Simulation summary

orthorhombic Sn2Si2Ge3C (Cmm2, no. 35)
functional: HSE06
computed band gap: 0.00 eV

tetragonal YScSe (P4/nmm, no. 129), +0.8% biaxial strain parallel to (001)
functional: OFR2
density of states within about 0.2 eV of the Fermi level: 0.822 states/eV per atom

orthorhombic La2Pt3Al4Si2 (Cmmm, no. 65)
functional: r²SCAN
colour CIELAB (L*): 76
colour CIELAB (a*): 4
colour CIELAB (b*): 8
colour CIELAB (C*): 9

CaBi2HfO6 (R3), Sn on Bi's site, site 3a at 0 0 0.71, in the growth that favours it most
functional: r²SCAN with HSE06 band edges
formation energy with Fermi level in mid gap: 1.48 eV

rhombohedral As2Se2S (R-3m, no. 166), conduction electrons
functional: HSE06 + SOC
highest power factor over relaxation time (300 K): 9.7 ×10¹⁰ W/(m K² s)
highest power factor over relaxation time (600 K): 38 ×10¹⁰ W/(m K² s)
highest power factor over relaxation time (900 K): 77 ×10¹⁰ W/(m K² s)

monoclinic Ni2Ru2Rh (C2/m, no. 12)
functional: r²SCAN
resistivity times mean free path along worst axis: 11.1 ×10⁻¹⁶ Ω m²

monoclinic Ba2Pt3IrO12 (C2/m, no. 12)
functional: r²SCAN
states at the Fermi level per eV per atom of its element (Ba 5d): 0.056
states at the Fermi level per eV per atom of its element (Pt 5d): 0.42
states at the Fermi level per eV per atom of its element (Ir 5d): 0.44
states at the Fermi level per eV per atom of its element (O 2p): 0.23

orthorhombic BaTe2O6 (Cmcm, no. 63)
functional: r²SCAN
bulk modulus: 87 GPa
expt.: bulk modulus 88 GPa (synchrotron X-ray diffraction in a diamond-anvil cell)

tetragonal BaAg2O2 (I41/amd, no. 141)
functional: GW (G0W0@r²SCAN)
computed band gap: 3.27 eV

triclinic AgGa5Al2 (P1, no. 1)
functional: r²SCAN
shear modulus: 22.1 GPa
Young's modulus: 59.9 GPa
Poisson ratio: 0.36
density: 5.99 g/cm³
hydrostatic bulk modulus: 67.7 GPa
universal anisotropy index: 0.40

hexagonal barium titanium oxide, vacancy on the Ti sublattice, Wyckoff position 4f (1/3, 2/3, 0.65)
functional: HSE06
remark: further charges may be stable; The perfect crystal gains by a distortion that a defect or a carrier set off in another calculation, so it is probably unstable at 0 K, and these numbers are for the undistorted form
transition level above valence band (+2/+1): 0.49 eV
transition level below conduction band (+2/+1): 2.82 eV
transition level above valence band (+1/0): 0.63 eV
transition level below conduction band (+1/0): 2.69 eV
transition level above valence band (0/-4): 1.08 eV
transition level below conduction band (0/-4): 2.24 eV

a-Al2O3–TiO2–La2O3 (47.3 mol% Al2O3, 45 mol% TiO2, 7.8 mol% La2O3)
functional: r²SCAN
remark: a learned potential made the glass
static dielectric constant: 16.177